MoBTe3 (P-3m1) by r2SCAN+D4 → K0 37 GPa
Ba2CrNbO6 (R-3m) by r2SCAN → K0 131 GPa
B3 MgSe, pressurized to 1.5 GPa by r2SCAN → K0 56 GPa [lab value: MgSe (Fm-3m): bulk modulus 62.8 GPa (powder, energy-dispersive X-ray diffraction under pressure)]
Ca3Zr3WN8 (R-3m) by r2SCAN → K0 167 GPa
Y3Mg3RhCuAl (P-6) by r2SCAN → K0 65 GPa
Y4CGe2 (I4/mmm) by PBEsol → K0 81 GPa
Li2GaGe (P-3m1) by PBEsol → K0 43 GPa
Ca2Cu4AlSi3 (P-4m2) by r2SCAN → K0 97 GPa
BaCd2Cl6 (P-31m) by r2SCAN+rVV10 → K0 32 GPa
dolomite CaMg(CO3)2 (R-3) by r2SCANh → K0 101 GPa [lab value: bulk modulus 94.9 GPa (dolomite)]
NbV2O6 (P1) by r2SCAN+U → K0 150 GPa
HfRh4Zn2Al (P4/mmm) by r2SCAN → K0 203 GPa
Sr4In5Ge2 (P2/m) by r2SCAN → K0 38 GPa
Ca4Pd3Pt (P4/mmm) by r2SCAN → K0 65 GPa
Ti3Ir2NiGa2Si (Amm2) by r2SCAN → K0 194 GPa
Ca2IrSn2 (C2/m) by r2SCAN → K0 61 GPa
PN4H8I (P4/nbm) by r2SCAN+rVV10 → K0 13 GPa
ZrCr2 (I4_1/amd) by r2SCAN → K0 82 GPa [lab value: ZrCr2 (C15, Fd-3m): bulk modulus 162 GPa]
RbHoO2 (R-3m) by r2SCAN → K0 91 GPa
NdGaGe2O7 (P21/c) by r2SCAN → K0 146 GPa
FeIrPd (P4/nmm) by r2SCAN → K0 220 GPa
La6BO6N3 (Cmcm) by r2SCAN → K0 136 GPa
orthorhombic Ni4B3 by r2SCAN → K0 277 GPa
W2Al3Ge (P1) by r2SCAN → K0 181 GPa
Ti4Cu3Au (P4mm) by r2SCAN → K0 149 GPa
Y4InN3 (P6_3/mmc) by r2SCAN → K0 118 GPa
La8Cu2In (C2/m) by r2SCAN → K0 36 GPa
Mg2FeO2(BO3) ludwigite by r2SCAN+U → K0 168 GPa
VPd6Al (P4/mmm) by r2SCAN → K0 185 GPa
V2Mo3 (R-3m) by PET-OMat-S (machine-learned potential) → K0 226 GPa
Hg5Cd5Se4S6 (P2) by r2SCAN+rVV10 → K0 59 GPa
TiTa2Nb3C3 (R3) by MACE-MPA-0 (machine-learned potential) (remark: doubtful: the cell is unstable against strain in DFT) → K0 233 GPa